Computed values

When Ir<sub>2</sub>LaO<sub>6</sub> in P-31m is calculated with r2SCAN meta-GGA (remark: without LO-TO splitting), the highest Γ-point phonon frequency is 682 cm^-1.
We ran r2SCAN with HSE06's shift on a-AsTeSe (atomic ratio As:Te:Se = 23:7:70) (remark: a learned potential made the glass) and found that its index of refraction at 1550 nm is 3.054.
We ran HSE06 hybrid DFT on Ge<sub>Si</sub>-Cl<sub>i</sub> in Si-I and found that its total magnetic moment in charge state +1 is 0 μB and its total magnetic moment in charge state 0 is 1 μB.
When PaHgSrBr<sub>6</sub> in P-31c is calculated with r2SCAN+rVV10, the nearest-neighbour Pa–Br distance is 2.81 angstrom, the nearest-neighbour Sr–Br distance is 3.05 angstrom and the nearest-neighbour Hg–Br distance is 3.50 angstrom.
We ran r2SCAN+rVV10 on TcC3O3Cl in I-43m and found that its mean on-site interatomic force constant (IFC) for Tc is 592 N/m, its mean on-site interatomic force constant (IFC) for C is 738 N/m, its mean on-site interatomic force constant (IFC) for O is 590 N/m and its mean on-site interatomic force constant (IFC) for Cl is 101 N/m.
When Cu<sub>3</sub>La<sub>8</sub>O<sub>16</sub> in P1 is calculated with r2SCAN meta-GGA, the G-modulus is 66.8 GPa, the tensile modulus is 174 GPa, the Poisson ratio is 0.30, the crystal density is 7.03 g/cm³, the bulk modulus −V(∂P/∂V) is 144 GPa and the universal anisotropy factor A<sub>U</sub> is 0.24.
We ran r2SCAN+rVV10 on ZrCl<sub>4</sub> in Pca2<sub>1</sub> and found that its mean atomic volume is 27.1 A^3/atom. Experiment gives ZrCl4 (P2/c) a volume of 27.82 Å³/atom (diffraction).
When Pt<sub>9</sub>Ca<sub>2</sub>Ba in R-3m is calculated with r2SCAN meta-GGA, the plasma energy ħω_p is 3.41 eV, the square root of the mean-square Fermi velocity is 4.43 ×10⁵ m/s, the resistivity–mean free path product (ρλ) is 20.1 ×10⁻¹⁶ Ω m², the minimum plasma energy ħω_p is 2.14 eV, the plasma frequency along the direction where it is highest is 3.89 eV and the ρλ along the most favorable axis is 15.7 ×10⁻¹⁶ Ω m².
We ran HSE06 hybrid DFT on CrGaO<sub>3</sub> in C2/c and found that its high-frequency dielectric constant is 4.09, its optical refractive index is 2.02, its birefringence magnitude is 0.107, its sub-bandgap reflectance is 0.114 and its electronic dipole polarizability is 6.38 Å³ per formula unit.
When Ga<sub>2</sub>Rh<sub>5</sub>Ca<sub>2</sub>Sb in P4/mbm is calculated with r2SCAN meta-GGA, the avg. Bader vol. (Ca) is 12.4 Å^3, the avg. Bader vol. (Rh) is 20.1 Å^3, the avg. Bader vol. (Ga) is 12.6 Å^3 and the avg. Bader vol. (Sb) is 19.6 Å^3.
When La3Rh3Te4 in I-43d is calculated with r2SCAN meta-GGA, the bare intraband plasma frequency ħω_p is 1.16 eV, the lowest plasmon excitation energy is 0.95 eV, the extent of the optically clear region above the plasmon energy is 0.00 eV, the α<sub>s</sub> (opaque sample) is 63 %, the VLT (10 nm film) is 37 % and the avg. Im ε<sub>inter</sub> for λ from 800 to 2500 nm is 7.9.
When LiSbS<sub>2</sub> in R-3 is calculated with r2SCAN shifted to the HSE06 gap, the long-wavelength refractive index is 2.73, the high-frequency dielectric constant is 7.47, the index of refraction at 589 nm is 3.08, the long-wavelength Δn is 0.240, the Δn at 589 nm is 0.246 and the lowest photon energy with direct absorption coefficient α<sub>dir</sub> ≥ 1 μm⁻¹ is 2.35 eV.
We ran r2SCAN+U on Ti<sub>6</sub>FeGeO<sub>16</sub> in Pmmn and found that its magnetic moment is 0.00 Bohr magnetons per atom.
When MoNi4 on InAlAs2(110) is calculated with r2SCAN meta-GGA, the energy per unit interface area is 0.85 J m-2.
We ran r2SCAN meta-GGA on InZnMg<sub>6</sub> in P4/mmm and found that its formation energy per atom is -0.05 eV atom⁻¹.
We ran r2SCAN with HSE06's shift on a-Hf–Si–O (23.7 at.% Hf, 9.7 at.% Si and 66.7 at.% O) (remark: a learned potential made the glass) and found that its calculated Tauc gap is 5.800 eV and its index of refraction at 633 nm is 1.914.
We ran r2SCAN+rVV10 on MgAl<sub>2</sub>O<sub>4</sub>(100) grown on Si(100), lattice match 2 and found that its d<sub>min</sub> (film–substrate) is 1.74 angstrom.
We ran DFT (PBEsol) on Si<sub>3</sub>CSn<sub>2</sub> in Imm2 (biaxial ε<sub>∥</sub> = +1.5%, (100) plane) and found that its DOS near E<sub>F</sub> (about ±0.2 eV) is 0.222 states/eV per atom, its strain energy is 2.761 meV atom⁻¹ and its mean in-plane normal stress in the tension-positive convention is 1.699 GPa.
When Fr<sub>4</sub>H<sub>2</sub>S in I-42d is calculated with r2SCAN+rVV10, the mean atomic volume is 37.1 A^3/atom.
We ran r2SCAN meta-GGA on NpSr<sub>2</sub>Tl<sub>2</sub>O<sub>6</sub> in C2/m and found that its magnetic moment is 0.09 Bohr magnetons per atom.
We ran r2SCAN meta-GGA on LaBN2 in R-3c and found that its avg. Bader vol. (La) is 18.6 Å^3, its avg. Bader vol. (B) is 2.2 Å^3 and its avg. Bader vol. (N) is 15.7 Å^3.
When KYCu2O4 in P4/mmm (at 300 K) is calculated with r2SCAN meta-GGA, the frequency below which phonons contribute 50% of κ<sub>L</sub> in 100 nm grains is 124 cm^-1 and the frequency below which phonons contribute 90% of κ<sub>L</sub> in 100 nm grains is 321 cm^-1.
We ran r2SCAN meta-GGA on RhAgGeS<sub>4</sub> in Imma and found that its highest lattice vibrational frequency is 410 cm^-1, its average phonon frequency ⟨ω⟩ is 232 cm^-1, its θ<sub>D</sub> (from mean phonon frequency) is 444 K, its maximum phonon gap is 12 cm^-1, its zero-point vibrational energy is 43.1 meV atom⁻¹ and its c<sub>v</sub> at 298 K is 0.377 J/g·K.
When Ni<sub>2</sub>Ca<sub>5</sub>Sb in I4/mcm is calculated with r2SCAN meta-GGA, the magnitude of C<sub>Q</sub>(Sb) is 61.2 MHz and the highest Sb NQR frequency is 18.4 MHz.
We ran r2SCAN meta-GGA on CaSrLi<sub>4</sub>Si<sub>2</sub>O<sub>8</sub> in Pbcm and found that its phonon free energy at 50 K is 82 meV atom⁻¹, its phonon free energy at 100 K is 81 meV atom⁻¹, its phonon free energy at 200 K is 75 meV atom⁻¹, its phonon free energy at 298 K is 63 meV atom⁻¹, its phonon free energy at 600 K is -9 meV atom⁻¹ and its phonon free energy at 1000 K is -156 meV atom⁻¹.
We ran HSE06 hybrid DFT on RbBr in Cmcm and found that its calculated bandgap is 5.37 eV. In experiments on RbBr (rocksalt, Fm-3m), the band gap is 7.4 eV.
When Ir<sub>3</sub>LiO<sub>8</sub> in P2<sub>1</sub>/c is calculated with HSE06 hybrid DFT, the calculated bandgap is 0.00 eV.
When the (010) face of Mn<sub>7</sub>P<sub>6</sub>O<sub>24</sub> in P-1 is calculated with r2SCAN meta-GGA, the surface energy γ is 0.58 J m-2.
When (NH3OH)2SiF6·2H2O in C2/c is calculated with HSE06 hybrid DFT, the calculated direct gap E<sub>g</sub>^dir is 8.56 eV and the calculated band gap in the presence of spin-orbit coupling is 8.56 eV.
We ran r2SCAN meta-GGA on Ga<sub>2</sub>BaO<sub>4</sub> in Cc (at 600 kelvin) and found that its median phonon MFP for thermal transport is 11 nm, its median speed of heat-carrying phonons is 2.2 km s⁻¹ and its median relaxation time of heat-carrying phonons is 5.0 ps.
We ran r2SCAN meta-GGA on Zr<sub>3</sub>CBi in Cmcm and found that its G-modulus is 64.8 GPa, its tensile modulus is 166 GPa, its Poisson ratio is 0.28, its crystal density is 8.42 g/cm³, its bulk modulus −V(∂P/∂V) is 119 GPa and its universal anisotropy factor A<sub>U</sub> is 1.4.
When BiEu<sub>2</sub>Rb<sub>2</sub>Sb in P4mm is calculated with r2SCAN+rVV10, the energy above the convex hull is 31 meV atom⁻¹, the E<sub>coh</sub> per atom is 2.83 eV atom⁻¹, the crystal density is 5.09 g/cm³ and the energy of formation including the spin-orbit interaction is -0.858 eV atom⁻¹.